Pd₃W in Pm3̄n, cubic by EAM (force field) (remark: without LO-TO splitting) => highest phonon wavenumber at q = 0 (without LO–TO splitting) 265 cm⁻¹
Hg₂SeTe in R3m, rhombohedral, +4.5% biaxial strain in the (11-20) plane by PBEsol (remark: without LO-TO splitting) => highest phonon wavenumber at q = 0 (without LO–TO splitting) 152 cm⁻¹
Ge₂O₇S in Pmn2₁, orthorhombic by r²SCAN+rVV10 (remark: without LO-TO splitting) => highest phonon wavenumber at q = 0 (without LO–TO splitting) 1408 cm⁻¹
PbSrN₂ in I4̄2d, tetragonal by PBEsol (remark: without LO-TO splitting) => highest phonon wavenumber at q = 0 (without LO–TO splitting) 545 cm⁻¹
Mg2HgZn5S8 in P3m1 by PBEsol (remark: without LO-TO splitting) => highest phonon wavenumber at q = 0 (without LO–TO splitting) 411 cm⁻¹
Hg₄CdSeTe₄ in R3m, rhombohedral by PET-OMAD-S (machine-learned potential) (remark: without LO-TO splitting) => highest phonon wavenumber at q = 0 (without LO–TO splitting) 177 cm⁻¹
GaNiPdTi in F4̄3m, cubic by PBEsol (remark: without LO-TO splitting) => highest phonon wavenumber at q = 0 (without LO–TO splitting) 227 cm⁻¹
RbBe₂BO₃F₂ in R3̄c, rhombohedral by r2SCAN (remark: without LO-TO splitting) => highest phonon wavenumber at q = 0 (without LO–TO splitting) 1306 cm⁻¹
RbRhS2 in R3m by PET-OMAD-S (machine-learned potential) (remark: without LO-TO splitting) => highest phonon wavenumber at q = 0 (without LO–TO splitting) 324 cm⁻¹
CrB-type NiB by PBEsol (remark: without LO-TO splitting) => highest phonon wavenumber at q = 0 (without LO–TO splitting) 789 cm⁻¹
Ga₂Ti₆O in Fm3̄m, cubic by PET-OMAD-S (machine-learned potential) (remark: without LO-TO splitting) => highest phonon wavenumber at q = 0 (without LO–TO splitting) 547 cm⁻¹
Sr2AgAuO4 in C2/m, +1% biaxial strain in the (100) plane by PET-OMat-S (machine-learned potential) (remark: without LO-TO splitting) => highest phonon wavenumber at q = 0 (without LO–TO splitting) 533 cm⁻¹
FeCr₃Mo₂ in R3̄m, rhombohedral, at 8 GPa by r2SCAN (remark: without LO-TO splitting) => highest phonon wavenumber at q = 0 (without LO–TO splitting) 402 cm⁻¹
AlAuPd₂ in P4/mmm, tetragonal by SOGGA (remark: without LO-TO splitting) => highest phonon wavenumber at q = 0 (without LO–TO splitting) 334 cm⁻¹
Tl2CaO4 in Cmcm by r2SCAN (remark: has imaginary modes; without LO-TO splitting) => highest phonon wavenumber at q = 0 (without LO–TO splitting) 561 cm⁻¹
Ca2GdIr in Cmcm by SevenNet-0 (machine-learned potential) (remark: without LO-TO splitting) => highest phonon wavenumber at q = 0 (without LO–TO splitting) 174 cm⁻¹
Co₃Mg₂O₈ in P6₃mc, hexagonal by r²SCAN+U (remark: without LO-TO splitting) => highest phonon wavenumber at q = 0 (without LO–TO splitting) 754 cm⁻¹
zinc-blende HgS by r²SCAN+rVV10 (remark: without LO-TO splitting) => highest phonon wavenumber at q = 0 (without LO–TO splitting) 166 cm⁻¹; vs expt.: HgS (F-43m): highest zone-centre phonon = 177 cm⁻¹ (film, optical spectra)
AlAu₂Ti in P6₃/mmc, hexagonal by PET-OMat-S (machine-learned potential) (remark: without LO-TO splitting) => highest phonon wavenumber at q = 0 (without LO–TO splitting) 291 cm⁻¹
AlZnTi in P6₃/mmc, hexagonal by PBEsol (remark: without LO-TO splitting) => highest phonon wavenumber at q = 0 (without LO–TO splitting) 356 cm⁻¹
Sn₃Zr₂S₁₀ in P3̄m1, trigonal by r²SCAN+D3(BJ) (remark: without LO-TO splitting) => highest phonon wavenumber at q = 0 (without LO–TO splitting) 362 cm⁻¹
CuMgO2 in I41/amd by r2SCAN (remark: without LO-TO splitting) => highest phonon wavenumber at q = 0 (without LO–TO splitting) 609 cm⁻¹
double perovskite MnCoNd₂O₆ by r²SCAN+U (remark: without LO-TO splitting) => highest phonon wavenumber at q = 0 (without LO–TO splitting) 624 cm⁻¹
In₂CS in P4̄m2, tetragonal by PBEsol (remark: without LO-TO splitting) => highest phonon wavenumber at q = 0 (without LO–TO splitting) 564 cm⁻¹